At the the RPA on formation and cohesion (on r2SCAN's orbitals) level, tetragonal SrHfO3 (space group I4/mcm) shows a RPA atomization energy per atom of 6.71 eV atom⁻¹ and a formation energy E_f at the RPA level of -3.66 eV atom⁻¹. Measurements on SrHfO3 (Pnma) find a formation enthalpy of -1784 kJ/mol (298 K, Kubaschewski's thermochemical tables).
At the the RPA on formation and cohesion (on r2SCAN's orbitals) level, YMgCu4 (space group P6_3mc) shows a RPA atomization energy per atom of 3.35 eV atom⁻¹ and a formation energy E_f at the RPA level of -0.24 eV atom⁻¹.
At the the RPA on formation and cohesion (on r2SCAN's orbitals) level, Mn2FeGa3 (space group P4/mmm) shows a RPA atomization energy per atom of 3.08 eV atom⁻¹.
At the the RPA on formation and cohesion (on r2SCAN's orbitals) level, YGa2 (space group P6/mmm) shows a RPA atomization energy per atom of 3.98 eV atom⁻¹ and a formation energy E_f at the RPA level of -0.743 eV atom⁻¹. Experiment gives it a formation enthalpy of -204.3 kJ/mol (powder, high-temperature direct synthesis calorimetry).